zinc-blende CdS (space group F-43m)
functional: DFT-PBEsol
remark: doubtful
mean κ_lat (T = 300 K): 15.64 W/m-K
measured: CdS (P63mc): thermal conductivity = 20 W/(m K) (283 K, handbook value)